DFT results

Crystal & Symmetry & System & Method & Remark & Result & experiment \\
\hline
OsNa$_{2}$Cl$_{6}$ & R$\bar{3}$ & - & r2SCAN+rVV10 & - & m*$_{DOS}$ (electrons) 9.0 m_0; N$_{c}$ at 300 K 6.7e+20 cm⁻³; splitting between the lowest CB and the next like-spin CB 0.01 eV; m$_{h}$* 10 m_0; valence band DOS mass 9.6 m_0; VB effective density of states at 300 K 7.4e+20 cm⁻³ & - \\
junction between In$_{x}$Al$_{1-x}$As (x = 0.5625) and InP grown on In$_{0.5625}$Al$_{0.4375}$As(001) & - & - & HSE06 + SOC & - & conduction-band offset (InP minus In$_{0.5625}$Al$_{0.4375}$As) -0.139 eV; valence-band offset (In$_{0.5625}$Al$_{0.4375}$As minus InP) 0.207 eV; theoretical bandgap of In$_{0.5625}$Al$_{0.4375}$As 1.29 eV; theoretical bandgap of InP 1.35 eV & - \\
Ir$_{4}$CrV$_{3}$Ta$_{8}$ & Pm$\bar{3}$m & - & r2SCAN meta-GGA & - & heat of formation -0.40 eV/atom & - \\
YMnCl6 & C2 & - & r2SCAN+U+rVV10 & - & opposite-spin valence band edge below the VBM 0.89 eV; opposite-spin conduction band edge above the CBM 2.71 eV & - \\
Ti$_{2}$Yb$_{2}$O$_{7}$ & Fd$\bar{3}$m & - & HSEsol & - & shear modulus (isotropic average) 120 GPa; isotropic modulus of elasticity E 304 GPa; isotropic Poisson's ratio 0.272; elastic stiffness constant C$_{11}$ 397 GPa; elastic stiffness constant C$_{12}$ 134 GPa; elastic stiffness constant C$_{13}$ 134 GPa & - \\
TaSr$_{2}$N$_{3}$ & C2/c & holes & r2SCAN + SOC & - & highest power factor normalised by the relaxation time at 300 K 12 ×10¹⁰ W/(m K² s); highest power factor normalised by the relaxation time at 600 K 16 ×10¹⁰ W/(m K² s); highest power factor normalised by the relaxation time at 900 K 18 ×10¹⁰ W/(m K² s) & - \\
NiPdP & P$\bar{6}$2m & - & MACE-MPA-0 (machine-learned potential) & - & frequency of the lowest Γ-point optical mode (negative values denote imaginary frequencies) 82.19 cm⁻¹ & - \\
SnMnMg$_{2}$O$_{6}$ & R3 & - & r2SCAN+U and HSE06 & - & 15 component of the elastic stiffness tensor in Voigt notation -5.1 GPa & - \\
ZnMg$_{3}$S$_{2}$SeTe & Pm & - & PET-OMat-S (machine-learned potential) & - & transverse elastic wave velocity in the polycrystal 2.339 km s⁻¹; elastic Debye temperature θ$_{D}$ 264.8 K & - \\
BaAlBO$_{3}$F$_{2}$ & P$\bar{6}$2c & oxygen vacancy (V$_\text{O}$), under the most favorable growth conditions for the defect & r2SCAN with HSE06 band edges & further charges may be stable & E$_{f}$(q = +2, E$_{F}$ = E$_{VBM}$) -5.80 eV; E$_{f}$(q = +1, E$_{F}$ = E$_{VBM}$) -1.55 eV; E$_{f}$(q = 0, E$_{F}$ = E$_{VBM}$) 2.01 eV; E$_{f}$(q = -1, E$_{F}$ = E$_{VBM}$) 9.52 eV & - \\
CuGa3P2Te2 & P-4m2 & - & WC & - & cell volume per atom 23.8 A^3/atom & - \\
Rh$_{6}$Hf$_{5}$Sc & Cmmm & - & r2SCAN meta-GGA & - & bare plasma frequency ω$_{pl}$ 6.00 eV; RMS Fermi velocity 5.30 ×10⁵ m/s; resistivity–mean free path product (ρλ) 7.60 ×10⁻¹⁶ Ω m²; minimum plasma frequency 5.68 eV; maximum Drude plasma frequency 6.57 eV; best-axis ρλ 6.56 ×10⁻¹⁶ Ω m² & - \\
SrCu2GaAl & P4/nmm & - & r2SCAN meta-GGA & - & heat of formation -0.25 eV/atom & - \\
CoSc$_{2}$Si$_{2}$ & Pbam & - & r2SCAN meta-GGA & - & bare plasma frequency ω$_{pl}$ 2.04 eV; RMS Fermi velocity 2.28 ×10⁵ m/s; resistivity–mean free path product (ρλ) 29.4 ×10⁻¹⁶ Ω m²; minimum plasma frequency 1.53 eV; maximum Drude plasma frequency 2.27 eV; best-axis ρλ 23.0 ×10⁻¹⁶ Ω m² & - \\
amorphous As40S50Se10 & - & - & r2SCAN+rVV10 & a learned potential made the glass & ρ 3.35 g/cm^3 & - \\
AlV & P2$_{1}$/m & - & rev-vdW-DF2 & - & electronic density of states near the Fermi level (within about 0.2 eV) 0.722 states/eV per atom; ⟨v$_{F}$⟩ 2.578 10⁵ m/s & - \\
Mn13Pd7Ga & C2 & - & r2SCAN meta-GGA & - & theoretical bandgap 0.00 eV & - \\
V$_{4}$Si$_{2}$CN & P$\bar{3}$m1 & - & HSE06 hybrid DFT & - & elastic stiffness constant C$_{33}$ 371.0 GPa; elastic stiffness constant C$_{44}$ 203.8 GPa; Hill-averaged Poisson ratio 0.297; speed of sound (longitudinal, polycrystalline) 8.409 km s⁻¹; transverse elastic wave velocity in the polycrystal 4.518 km s⁻¹; elastic Debye temperature θ$_{D}$ 677.3 K & - \\
α-cristobalite GeO2 & P41212 & interstitial Ge & HSE06 hybrid DFT & further charges may be stable & (+2/+4) transition level above the valence band 0.61 eV; (+2/+4) transition level below the conduction band 4.84 eV; (0/+2) transition level above the valence band 4.04 eV; (0/+2) transition level below the conduction band 1.41 eV & - \\
Rh$_{3}$Ho$_{5}$ & P6$_{3}$/mcm & - & r2SCAN meta-GGA & - & D(E$_{F}$) 0.67 per eV per atom & - \\
MgO & P6$_{3}$/mmc & - & r2SCAN meta-GGA & - & bulk modulus 165 GPa & MgO (phase not stated): bulk modulus = 156 GPa (isothermal, Murnaghan fit to 94.1 GPa, diamond anvil compression) \\
Al$_{5}$CoTi & P4/mmm & - & r2SCAN meta-GGA & - & cell volume per atom 15.1 A^3/atom & - \\
trigonal silver fulminate (AgCNO) & - & - & r2SCAN meta-GGA & - & magnitude of C$_{Q}$(O) 14.2 MHz; highest NQR transition frequency for O 4.24 MHz; V$_{zz}$(N) 2.49 ×10²¹ V/m²; EFG asymmetry (N) 0.78; magnitude of C$_{Q}$(N) 1.23 MHz; highest NQR transition frequency for N 1.16 MHz & - \\
h-InYO$_{3}$ & - & lithium dopant on an indium site (Li$_\text{In}$), 1/6 substitution & RS-DDH & - & theoretical largest E$_{g}$ near the Fermi energy 2.523 eV; theoretical HOMO-LUMO gap 2.523 eV; total magnetic moment per cell 2 μB; highest spin moment of any atom 0.798 μB & undoped InYO3 (P63cm): band gap = 3.8 eV (powder, diffuse reflectance edge) \\
fluorite-type Sn$_{2}$Pt & Fm$\bar{3}$m & - & r2SCAN meta-GGA & - & electronic density of states near the Fermi level (within about 0.2 eV) 0.317 states/eV per atom; ⟨v$_{F}$⟩ 9.340 10⁵ m/s & - \\
α-BeSO$_{4}$ & - & electrons & r2SCAN + SOC & - & thermoelectric power at 600 K and a carrier density of 1e+18 cm⁻³ -516 μV K⁻¹; thermoelectric power at 600 K and a carrier density of 1e+19 cm⁻³ -320 μV K⁻¹; thermoelectric power at 600 K and a carrier density of 1e+20 cm⁻³ -141 μV K⁻¹ & - \\
Y2Ge2O7 & P43212 & electrons & r2SCAN + SOC & - & thermoelectric power at 900 K and a carrier density of 1e+18 cm⁻³ -544 μV K⁻¹; thermoelectric power at 900 K and a carrier density of 1e+19 cm⁻³ -348 μV K⁻¹; thermoelectric power at 900 K and a carrier density of 1e+20 cm⁻³ -166 μV K⁻¹ & - \\
α-As2Te3 & C2/m & Sn on As's site, site 4i at 0.29 0 0.86, in the growth that favours it most & r2SCAN+rVV10 with HSE06 band edges & - & defect formation energy at mid-gap 0.37 eV & - \\
Cu2O & Pn-3m & Mg on Cu's site next to Na on Cu's site & HSE06 hybrid DFT & - & binding energy of the complex for Fermi energy at the valence band edge (positive if bound) 0.61 eV; binding energy of the complex for Fermi energy at mid-gap (positive if bound) 0.61 eV & - \\
YFe2B2 & P-1 & - & r2SCAN meta-GGA & - & product of resistivity and electron mean free path along the least favourable axis 40.9 ×10⁻¹⁶ Ω m² & - \\
Pt$_{3}$RhLa$_{2}$Ge$_{4}$ & P$\bar{4}$m2 & - & r2SCAN meta-GGA & - & saturation magnetisation μ_0M_s 0.035 T; spin polarization ratio at the Fermi level 8 % & - \\
Ca3Pt3Ga8 & Immm & - & r2SCAN meta-GGA & - & dip position in the reflection spectrum 410 nm; reflectance at the dip 51 % & - \\